DFT results

With rVV10, we obtain for a neutral Se-on-Te antisite defect in monoclinic Mo$_2$Se$_3$Te (Pm) (cell size N$_{atoms}$ = 24) a density of states within about 0.4 eV of the Fermi level of 0.343 states/eV per atom.

Calculations on RbH(110) with a K$_3$Sb(10-10) overlayer, coincidence cell 3 with r2SCAN+rVV10 with HSE06 band edges yield a valence offset (film less substrate) of 1.93 eV and a conduction offset (film less substrate) of -1.10 eV.

With HSE06 hybrid DFT, we obtain for tetragonal zirconium(IV) silicate (I4$_1$/amd) an elastic constant C33 of 492.2 GPa, an elastic constant C44 of 111.1 GPa, a Poisson's ratio (Hill average) of 0.296, a longitudinal speed of sound in a polycrystal of 8.941 km/s, a transverse speed of sound in a polycrystal of 4.812 km/s and an elastic Debye temperature of 721.6 K. When it is measured, the C33 is 490 GPa (zircon, single crystal, nonmetamict), the C44 is 113.5 GPa (zircon, 293 K, resonant ultrasound spectroscopy), the Poisson's ratio is 0.25 (zircon, 298 K), the longitudinal speed of sound is 8.935 km/s (zircon, single crystal, 298 K, Hill average from single-crystal elastic constants, ultrasonic pulse), the transverse speed of sound is 4.828 km/s (zircon, single crystal, 298 K, Hill average from single-crystal elastic constants, ultrasonic pulse) and the Debye temperature is 718 K (single crystal, from elastic constants, mean sound speed from measured single-crystal elastic constants).

With HSE06 + spin-orbit coupling, we obtain for electrons in NaTaN2 (R-3m) a Seebeck coefficient at 600 K (doping 1e+18 per cm³) of -657 μV/K, a Seebeck coefficient at 600 K (doping 1e+19 per cm³) of -459 μV/K, a Seebeck coefficient at 600 K (doping 1e+20 per cm³) of -266 μV/K and a Seebeck coefficient at 600 K (doping 1e+21 per cm³) of -108 μV/K.